First-principles data

crystal; symmetry; method; result; measured
ZrS2; Fd-3m; PET-OMAD-S (machine-learned potential); "average linear thermal expansion coefficient at 300 K 7.786 ×10⁻⁶ K⁻¹; thermodynamic Grüneisen parameter γth at 300 K 0.582; Cp (300 K) 68.19 J/(mol K); 298.15 K entropy 86.85 J/(mol K)"; ZrS2 (P-3m1): linear thermal expansion coefficient = 11.7 10⁻⁶/K (300 to 1273 K), heat capacity = 68.8 J/(mol K) (298 K), standard entropy = 18.7 cal/(mol K) (298 K)
AlN; Fm-3m; r2SCAN; "average linear thermal expansion coefficient at 300 K 6.420 ×10⁻⁶ K⁻¹; thermodynamic Grüneisen parameter γth at 300 K 1.693; Cp (300 K) 31.64 J/(mol K); 298.15 K entropy 19.662 J/(mol K)"; AlN (P63mc): linear thermal expansion coefficient = 4.8 10⁻⁶/K (ceramic), heat capacity = 30.2 J/(mol K) (300 K, tabulated as constant-volume specific heat), standard entropy = 4.816 cal/(mol K) (298 K)
tetragonal BaSr2SnO; #123; PBEsol; "average linear thermal expansion coefficient at 300 K 15.54 ×10⁻⁶ K⁻¹; thermodynamic Grüneisen parameter γth at 300 K 1.526; Cp (300 K) 122.25 J/(mol K); 298.15 K entropy 210.05 J/(mol K)"; -
trigonal Si3C; #157; r2SCAN; "average linear thermal expansion coefficient at 300 K 2.792 ×10⁻⁶ K⁻¹; thermodynamic Grüneisen parameter γth at 300 K 0.605; Cp (300 K) 69.00 J/(mol K); 298.15 K entropy 55.04 J/(mol K)"; -
cubic LaAl; #221; PBEsol; "average linear thermal expansion coefficient at 300 K 10.18 ×10⁻⁶ K⁻¹; thermodynamic Grüneisen parameter γth at 300 K 1.108; Cp (300 K) 48.64 J/(mol K); 298.15 K entropy 77.68 J/(mol K)"; -
cubic TiV3C4; #221; PET-OMAD-S (machine-learned potential); "average linear thermal expansion coefficient at 300 K 7.183 ×10⁻⁶ K⁻¹; thermodynamic Grüneisen parameter γth at 300 K 1.844; Cp (300 K) 141.44 J/(mol K); 298.15 K entropy 117.44 J/(mol K)"; -
rock salt lanthanum antimonide (LaSb); #225; PBEsol; "average linear thermal expansion coefficient at 300 K 10.54 ×10⁻⁶ K⁻¹; thermodynamic Grüneisen parameter γth at 300 K 1.502; Cp (300 K) 49.70 J/(mol K); 298.15 K entropy 86.18 J/(mol K)"; -
cubic YSc3P4; #221; r2SCAN; "average linear thermal expansion coefficient at 300 K 9.704 ×10⁻⁶ K⁻¹; thermodynamic Grüneisen parameter γth at 300 K 1.520; Cp (300 K) 180.96 J/(mol K); 298.15 K entropy 198.08 J/(mol K)"; -
tetragonal Sc2NiPtSb2; #115; PET-OMAD-S (machine-learned potential); "average linear thermal expansion coefficient at 300 K 9.569 ×10⁻⁶ K⁻¹; thermodynamic Grüneisen parameter γth at 300 K 1.604; Cp (300 K) 142.86 J/(mol K); 298.15 K entropy 197.40 J/(mol K)"; -
YScS2; P4/mmm; PBEsol; "average linear thermal expansion coefficient at 300 K 12.65 ×10⁻⁶ K⁻¹; thermodynamic Grüneisen parameter γth at 300 K 1.970; Cp (300 K) 94.08 J/(mol K); 298.15 K entropy 115.80 J/(mol K)"; -
cubic La3YP4; #221; r2SCAN; "average linear thermal expansion coefficient at 300 K 9.145 ×10⁻⁶ K⁻¹; thermodynamic Grüneisen parameter γth at 300 K 1.486; Cp (300 K) 189.52 J/(mol K); 298.15 K entropy 261.44 J/(mol K)"; -
cubic magnesia (MgO); #225; LDA; "average linear thermal expansion coefficient at 300 K 9.965 ×10⁻⁶ K⁻¹; thermodynamic Grüneisen parameter γth at 300 K 1.538; Cp (300 K) 37.00 J/(mol K); 298.15 K entropy 26.26 J/(mol K)"; linear thermal expansion coefficient = 10.5 10⁻⁶/K (300 K, handbook value), Grüneisen parameter = 1.5 (rock salt), heat capacity = 35.4 J/(mol K) (cubic), standard entropy = 26.94 J/(mol K) (periclase, 298 K)
fluorite-type cobalt disilicide (CoSi2); -; PET-OMAD-S (machine-learned potential); "average linear thermal expansion coefficient at 300 K 6.309 ×10⁻⁶ K⁻¹; thermodynamic Grüneisen parameter γth at 300 K 1.317; Cp (300 K) 63.69 J/(mol K); 298.15 K entropy 59.37 J/(mol K)"; linear thermal expansion coefficient = 10.14 10⁻⁶/K, heat capacity = 65.47 J/(mol K) (298.15 K), standard entropy = 15.3 cal/(mol K) (CaF2 type, 298 K)
pyrite-type osmium diselenide (OsSe2); -; PBEsol; "average linear thermal expansion coefficient at 300 K 6.208 ×10⁻⁶ K⁻¹; thermodynamic Grüneisen parameter γth at 300 K 1.549; Cp (300 K) 69.72 J/(mol K); 298.15 K entropy 84.51 J/(mol K)"; -
pyrite-type platinum diarsenide (PtAs2); -; PBEsol; "average linear thermal expansion coefficient at 300 K 6.655 ×10⁻⁶ K⁻¹; thermodynamic Grüneisen parameter γth at 300 K 1.456; Cp (300 K) 69.87 J/(mol K); 298.15 K entropy 89.13 J/(mol K)"; -
tetragonal RuPt; #123; PBEsol; "average linear thermal expansion coefficient at 300 K 7.686 ×10⁻⁶ K⁻¹; thermodynamic Grüneisen parameter γth at 300 K 2.544; Cp (300 K) 50.26 J/(mol K); 298.15 K entropy 69.12 J/(mol K)"; -
antiperovskite Ti3InC; -; PET-OMAD-S (machine-learned potential); "average linear thermal expansion coefficient at 300 K 7.552 ×10⁻⁶ K⁻¹; thermodynamic Grüneisen parameter γth at 300 K 1.413; Cp (300 K) 105.95 J/(mol K); 298.15 K entropy 121.70 J/(mol K)"; -
γ-magnesium silver antimonide (MgAgSb); -; PBEsol; "average linear thermal expansion coefficient at 300 K 16.20 ×10⁻⁶ K⁻¹; thermodynamic Grüneisen parameter γth at 300 K 1.846; Cp (300 K) 74.31 J/(mol K); 298.15 K entropy 118.17 J/(mol K)"; linear thermal expansion coefficient = 21 10⁻⁶/K (300 to 693 K, high-temperature powder X-ray diffraction)
B2 ruthenium aluminide (RuAl); #221; PET-OMAD-S (machine-learned potential); "average linear thermal expansion coefficient at 300 K 8.294 ×10⁻⁶ K⁻¹; thermodynamic Grüneisen parameter γth at 300 K 1.818; Cp (300 K) 44.98 J/(mol K); 298.15 K entropy 50.68 J/(mol K)"; -
monoclinic Cu2Ga2Se3S; #5; PET-OMAD-S (machine-learned potential); "average linear thermal expansion coefficient at 300 K 7.826 ×10⁻⁶ K⁻¹; thermodynamic Grüneisen parameter γth at 300 K 0.883; Cp (300 K) 188.08 J/(mol K); 298.15 K entropy 282.08 J/(mol K)"; -
rhombohedral aluminium fluoride (AlF3); -; PET-OMAD-S (machine-learned potential); "average linear thermal expansion coefficient at 300 K 22.88 ×10⁻⁶ K⁻¹; CTE perpendicular to c at 300 K 32.89 ×10⁻⁶ K⁻¹; linear thermal expansion coefficient parallel to the c axis at 300 K 2.853 ×10⁻⁶ K⁻¹; thermodynamic Grüneisen parameter γth at 300 K 0.742; Cp (300 K) 76.64 J/(mol K); 298.15 K entropy 70.20 J/(mol K)"; heat capacity = 75.122 J/(mol K) (298.15 K), standard entropy = 66.44 J/(mol K) (298 K)
CoPd2Al3; P-3m1; PBEsol; "average linear thermal expansion coefficient at 300 K 12.14 ×10⁻⁶ K⁻¹; thermodynamic Grüneisen parameter γth at 300 K 2.201; Cp (300 K) 142.14 J/(mol K); 298.15 K entropy 179.64 J/(mol K)"; -
monoclinic lutetium pyrosilicate (Lu2Si2O7); #12; PBEsol; "average linear thermal expansion coefficient at 300 K 1.331 ×10⁻⁶ K⁻¹; thermodynamic Grüneisen parameter γth at 300 K 0.263; Cp (300 K) 190.6 J/(mol K); 298.15 K entropy 197.9 J/(mol K)"; linear thermal expansion coefficient = 5.4 10⁻⁶/K (polycrystal, 295 to 1523 K, dilatometry up to 1250 °C)
tetragonal BaZnAsF; #129; PBEsol; "average linear thermal expansion coefficient at 300 K 16.36 ×10⁻⁶ K⁻¹; thermodynamic Grüneisen parameter γth at 300 K 1.432; Cp (300 K) 96.92 J/(mol K); 298.15 K entropy 145.36 J/(mol K)"; -
Cr3Si-type Nb3Rh; -; r2SCAN; "average linear thermal expansion coefficient at 300 K 5.627 ×10⁻⁶ K⁻¹; thermodynamic Grüneisen parameter γth at 300 K 1.541; Cp (300 K) 97.28 J/(mol K); 298.15 K entropy 132.40 J/(mol K)"; -
cubic CaLaPb6; #225; r2SCAN; "average linear thermal expansion coefficient at 300 K 20.33 ×10⁻⁶ K⁻¹; thermodynamic Grüneisen parameter γth at 300 K 2.083; Cp (300 K) 207.84 J/(mol K); 298.15 K entropy 437.12 J/(mol K)"; -
LaY3Se4; Pm-3m; PET-OMAD-S (machine-learned potential); "average linear thermal expansion coefficient at 300 K 14.87 ×10⁻⁶ K⁻¹; thermodynamic Grüneisen parameter γth at 300 K 2.222; Cp (300 K) 197.44 J/(mol K); 298.15 K entropy 302.56 J/(mol K)"; -
cubic BaCa3Se4; #221; r2SCAN; "average linear thermal expansion coefficient at 300 K 15.48 ×10⁻⁶ K⁻¹; thermodynamic Grüneisen parameter γth at 300 K 1.611; Cp (300 K) 197.12 J/(mol K); 298.15 K entropy 313.28 J/(mol K)"; -
orthorhombic gallium(III) nitride (GaN); #36; r2SCAN; "average linear thermal expansion coefficient at 300 K 3.502 ×10⁻⁶ K⁻¹; thermodynamic Grüneisen parameter γth at 300 K 0.808; Cp (300 K) 35.14 J/(mol K); 298.15 K entropy 32.08 J/(mol K)"; "GaN (P63mc): heat capacity = 36 J/(mol K), standard entropy = 36.5 J/(mol K) (powder, 298 K, heat-capacity calorimetry); GaN (hexagonal, P63mc): linear thermal expansion coefficient = 5.59 10⁻⁶/K"
hexagonal diamond (carbon) (C); -; PBEsol; "average linear thermal expansion coefficient at 300 K 0.980 ×10⁻⁶ K⁻¹; thermodynamic Grüneisen parameter γth at 300 K 0.709; Cp (300 K) 6.367 J/(mol K); 298.15 K entropy 2.409 J/(mol K)"; "C (diamond, Fd-3m): linear thermal expansion coefficient = 1 10⁻⁶/K (300 K, type IIa), Grüneisen parameter = 1.1 (derived from expansion, compressibility and heat capacity), heat capacity = 6.25 J/(mol K) (298 K, type 1); C (phase not stated): standard entropy = 1.372 cal/(mol K) (298.15 K)"
wurtzite aluminum arsenide (AlAs); -; PBEsol; "average linear thermal expansion coefficient at 300 K 3.586 ×10⁻⁶ K⁻¹; thermodynamic Grüneisen parameter γth at 300 K 0.486; Cp (300 K) 44.24 J/(mol K); 298.15 K entropy 55.88 J/(mol K)"; "AlAs (F-43m): Grüneisen parameter = 0.66 (high-temperature value, thermal expansion), heat capacity = 46 J/(mol K) (single crystal); AlAs (cubic, F-43m): standard entropy = 60.2 J/(mol K) (298 K); AlAs (sphalerite, F-43m): linear thermal expansion coefficient = 5.2 10⁻⁶/K (300 to 1100 K, mean, from lattice parameter data)"
A15 Mo3Ga; -; PET-OMAD-S (machine-learned potential); "average linear thermal expansion coefficient at 300 K 6.472 ×10⁻⁶ K⁻¹; thermodynamic Grüneisen parameter γth at 300 K 1.730; Cp (300 K) 93.28 J/(mol K); 298.15 K entropy 112.96 J/(mol K)"; -